Computed values

formula & space group & case & method & result & expt. \\
\hline
CoTaTe & P4/nmm, #129 & - & r²SCAN+rVV10 & V/N 19.8 Å³ per atom & - \\
quartz (silica) & P3$_{1}$21, #152 & (0001) biaxial strain, ε = +1% & PBEsol & min. optical phonon freq. at Γ (imag. as negative) 115.3 cm⁻¹; 300 K lattice thermal conductivity (LTC) transverse to the c axis 3.462 W/(m K) & unstrained SiO2 (P3121): thermal conductivity 6.21 W/(m K) (single crystal, in the basal plane, 300 K, TPRC recommended value from compiled measurements) \\
LiYS$_{2}$ & C2/m, #12 & - & HSE06 & theoretical lowest direct bandgap 2.43 eV; ρ$_{calc}$ 3.27 g/cm3; energy above the lowest-energy combination of other phases 36 meV per atom & - \\
Sr$_{2}$MgAl$_{3}$ & P6$_{3}$/mmc, #194 & - & r2SCAN & width of the energy window where the principal components of Re ε differ in sign 0.00 eV; chroma in the L*a*b* color space 3; CIE L* 82; CIELAB red–green component 1; b* 2; minimum plasma energy over polarizations 3.01 eV & - \\
Th$_{2}$Al$_{2}$C$_{3}$ & C2/m, #12 & wavelength: 633, thickness: 10 & r2SCAN & chroma in the L*a*b* color space 3; flat-surface solar absorptance 56 %; T$_{vis}$ (daylight, 10 nm thick film) 29 %; width of the energy window where the principal components of Re ε differ in sign 0.00 eV; reflectance contrast between polarisations at 633 nm 7 points & - \\
Cs$_{2}$Au & I4/mmm, #139 & - & r²SCAN+rVV10 & width of the energy window where the principal components of Re ε differ in sign 0.00 eV; chroma in the L*a*b* color space 35; CIE L* 26; CIELAB red–green component 32; b* -15; minimum plasma energy over polarizations 1.79 eV & - \\
Mo3Al & Immm & - & r2SCAN & lattice constant a 3.177 Å; lattice constant b 4.409 Å; cell length c 8.793 Å; ρ$_{calc}$ 8.489 g/cm3; ⟨d$_{NN}$⟩ 2.656 Å; avg. distance from Mo to its 8 NNs 2.704 Å & Mo3Al (Pm-3n): density 8.2 g/cm³ \\
alpha-GaO(OH) & Pnma & - & r²SCAN+D4 & V/N 8.1 Å³ per atom & volume 8.21 Å³/atom (303 K, diffraction) \\